| Crystal | Space group | Case | Theory | Remark | Result | measured |
|---|---|---|---|---|---|---|
| HgCdSeTe | Pmm2 | - | Stillinger-Weber (force field) | - | volume 31 Å³/atom | - |
| SnSSe | - | As_Se defect in a sheet, 8.33% As | DFT (PBE) | - | calculated widest gap near the Fermi level 0.644 eV; calculated gap between filled and empty levels 0.000 eV | - |
| LuNiP | P-6m2, hexagonal | - | DFT (r2SCAN) | - | energy of formation -1.3 eV/atom | - |
| Np2Ir2Si | I4/mmm, tetragonal | - | DFT (r2SCAN) | - | density 14.84 g/cm³; energy above competing phases 514 meV/atom; cohesive energy 5.86 eV/atom; states at Fermi level 0.49 per eV per atom | - |
| 2H-LiNbSe2 | - | - | hybrid DFT (HSE06) | - | calculated least direct gap 1.72 eV | - |
| PdInPb | F-43m | - | DFT (r2SCAN) | - | net moment 0.0 μB/atom | - |
| C15 YIr2 | Fd-3m, cubic | - | PET-MAD-S 1.6 (machine-learned potential) | - | volume 18 Å³/atom | volume = 17.75 Å³/atom (diffraction) |
| KNaSO4 | P3m1, trigonal | - | hybrid DFT (HSE06) | - | calculated least direct gap 6.98 eV; density 2.64 g/cm³; energy above competing phases 15 meV/atom | - |
| Sc4Pt3Si2 | P-62m, hexagonal | - | DFT (r2SCAN) | - | volume 17 Å³/atom | - |
| sodium aluminum tetrafluoride (NaAlF4) | Cmcm, orthorhombic | - | r²SCAN+rVV10 | without LO-TO splitting | top optical phonon 694 cm-1 | - |
| HoNiP2 | I-4m2, tetragonal | - | DFT (r2SCAN) | - | density 7.26 g/cm³; energy above competing phases 29 meV/atom; states at Fermi level 0.30 per eV per atom | - |
| CuPt-ordered InAlP2 | R3m, rhombohedral | - | DFT (PBE) | - | calculated smallest direct gap 1.421 eV | Al0.5In0.5P (alloy, F-43m): smallest direct gap = 2.69 eV (film, 5 K) |
| C15 SrIr2 | - | - | DFT (PBE) | - | density of states within about 0.2 eV of the Fermi level 1.036 states/eV per atom | - |
| Li4MnOCl4 | Cm, monoclinic | - | DFT (r2SCAN) | - | largest atomic moment 4.01 μB; magnetisation 0.00 T; lead of parallel spins over the best other order -147 meV per magnetic atom | - |
| cubic tantalum(IV) carbide | - | -1.6% biaxial strain in the (001) plane | MACE-MPA-0 (machine-learned potential) | - | lowest optical phonon at the zone centre (negative if imaginary) 440.4 cm⁻¹ | - |
| CoPdP | P4/nmm, tetragonal | - | DFT (PBE) | - | volume 13 Å³/atom | - |